intermetallic Ir3Ru in P4/mmm / DFT (r2SCAN) / electronic density of states near the Fermi level (within about 0.2 eV): 0.874 states/eV per atom / average Fermi velocity: 6.635 10⁵ m/s / direction-averaged Drude plasma frequency: 9.930 eV / intraband plasma frequency ωp (E ∥ ab): 10.08 eV / bare c-axis plasma frequency ωp,c: 9.615 eV / direction-averaged ρλ: 4.065 10⁻¹⁶ Ω m²
HfTaSe3Te in P3m1 / rVV10+SOC / electronic density of states near the Fermi level (within about 0.2 eV): 0.483 states/eV per atom
intermetallic Mn2CoPd3 in Cmmm, on the lattice of Mn2CoNi3 / DFT (r2SCAN) / electronic density of states near the Fermi level (within about 0.2 eV): 0.552 states/eV per atom / electron spin polarization in an energy window around EF: -38.85 % / maximum spin magnetic moment on a single atom: 3.605 μ_B
NiPt in Pm-3m / hybrid DFT (HSE06) / electronic density of states near the Fermi level (within about 0.2 eV): 1.013 states/eV per atom
Ni7Ge (nickel germanide) in Fm-3m / optB88-vdW / electronic density of states near the Fermi level (within about 0.2 eV): 1.319 states/eV per atom / electron spin polarization in an energy window around EF: -61.33 % / maximum spin magnetic moment on a single atom: 0.502 μ_B
In2AlSe4 (indium aluminum selenide) in I-4 / PBEsol+SOC / electronic density of states near the Fermi level (within about 0.2 eV): 0.329 states/eV per atom
intermetallic W5Ag2 in C2/m / DFT (r2SCAN) / electronic density of states near the Fermi level (within about 0.2 eV): 0.483 states/eV per atom
Ti2MoNi in P4/mmm, on the lattice of Ti2MoPd / MS1 / electronic density of states near the Fermi level (within about 0.2 eV): 0.916 states/eV per atom / average Fermi velocity: 3.109 10⁵ m/s
Sn6SiGe3 in Imm2, at 0.5 GPa / r2SCAN+SOC / electronic density of states near the Fermi level (within about 0.2 eV): 0.066 states/eV per atom
intermetallic VCuGa2 in P4/mmm / DFT-LDA / electronic density of states near the Fermi level (within about 0.2 eV): 0.349 states/eV per atom / average Fermi velocity: 4.234 10⁵ m/s
Ba2MnTeO6 in P4/mmm / BEEF-vdW / electronic density of states near the Fermi level (within about 0.2 eV): 0.104 states/eV per atom / electron spin polarization in an energy window around EF: 32.82 % / maximum spin magnetic moment on a single atom: 3.730 μ_B [lab value: Ba2MnTeO6 (Fm-3m): ordered moment 4.34 μB (for Mn, 2.1 K, neutron powder diffraction)]
L12 Fe3Ga, +2% uniaxial strain along [110] / hybrid DFT (HSE06) / electronic density of states near the Fermi level (within about 0.2 eV): 0.390 states/eV per atom / electron spin polarization in an energy window around EF: -33.59 % / maximum spin magnetic moment on a single atom: 2.926 μ_B [lab value: unstrained Fe3Ga (Fm-3m): ordered moment 2.18 μB (for Fe, 298 K, site D)]